r2SCAN run on La3Ge4Si2 [C2/m] finished: real part of the relative permittivity at 633 nm = -13, optical dielectric constant (imaginary part, 633 nm) = 20
r2SCAN run on Sc2CoZn3 [R-3m] finished: log-log slope of magnetic moment versus volume = 1.65, bulk modulus B = 99.7 GPa
r²SCAN-L run on Cd3HgTl4Cl4 [I-42m], (001)-plane biaxial strain: -1.2% finished: mean density of states in a window of roughly ±0.4 eV centred on EF = 0.108 states/eV per atom
r²SCAN+rVV10 run on Ibam Ti6Ge5(110) on Fm-3m ZrN(100) finished: work per unit area to separate the interface into two free surfaces = 2.11 J m-2, shortest nearest-neighbour distance across the interface = 2.13 Å, work function of Ti6Ge5 minus that of ZrN = 2.39 eV
r2SCAN run on Sr5Cu4 [P63/mcm] finished: resistivity–mean free path product along the worst axis = 35.7 ×10⁻¹⁶ Ω m²
r2SCAN run on AuHfN [I4/mmm] finished: plasma energy ħω_p = 4.34 eV, RMS Fermi velocity = 7.43 ×10⁵ m/s, resistivity–mean free path product (ρλ) = 23.3 ×10⁻¹⁶ Ω m², ωp,min = 2.19 eV, plasma frequency along the direction where it is highest = 5.09 eV, figure of merit ρλ along the optimal transport axis = 18.9 ×10⁻¹⁶ Ω m²
HSE12s run on PdPb2 [I4/mcm] finished: volume = 23.4 Å³/atom; vs expt.: volume = 22.95 Å³/atom (diffraction)
r²SCAN+rVV10 run on Mg3CdS4 [I-42m] finished: incompressibility = 61 GPa
RPA+ on HSE06's orbitals run on BeO, B_i migration, wurtzite, triply positive (remark: r2SCAN's barrier changed by +0.32 eV from the smaller supercell to the larger, so it may not be converged in the cell's size; this method missed its lab check) finished: energy barrier for migration in three dimensions = 1.97 eV
r2SCAN run on Gd6SeO12 [R-3] finished: hole effective mass mh* in the (001) plane = 4.5 m0, hole effective mass along [001] = 9.1 m0
PBEsol run on MgZn2SeTe2 [Imm2] finished: static dielectric constant κ = 9.9
r²SCAN+rVV10 run on Re(0001) on ZrO2(−111) (baddeleyite structure) (remark: this method failed a lab check: a work of adhesion's change between two substrates) finished: reversible work per unit area to separate the interface into two free surfaces = 1.66 J m-2, adhesion energy Wad (capped at twice the metal's surface energy) = 1.66 J m-2, Young contact angle θY = 119 °
PBEsol run on SrTiO3 [P21/m], uniaxially strained by +3% along [001], zero transverse strain finished: lowest Γ-point phonon frequency excluding acoustic modes (imaginary reported as negative) = 59.32 1/cm, mean electronic dielectric constant ε∞ = 3.550, long-wavelength index of refraction (isotropic average) = 1.884; vs expt.: unstrained SrTiO3 (Pm-3m): electronic permittivity = 6.1 (refractive index squared), refractive index = 2.2907 (at 1400 nm)
r²SCAN with HSE06 band edges run on wurtz-stannite Cu2CdSnS4, cobalt on the tin site finished: number of unpaired spins in charge state 0 = 3, number of unpaired spins in charge state -1 = 4
r2SCAN run on Ba2PtO3 [Immm] finished: m*_DOS (electrons) = 1.7 m0, Nc at 300 K = 5.3e+19 per cm³, energy separation to the next conduction band = 1.84 eV, mh* = 1.7 m0, effective hole mass for density of states calculations = 3.5 m0, effective valence band density of states (300 K) = 1.6e+20 per cm³
HSEsol run on Hg2ZnS3 [Cmc21] finished: E_form = -0.50 eV/atom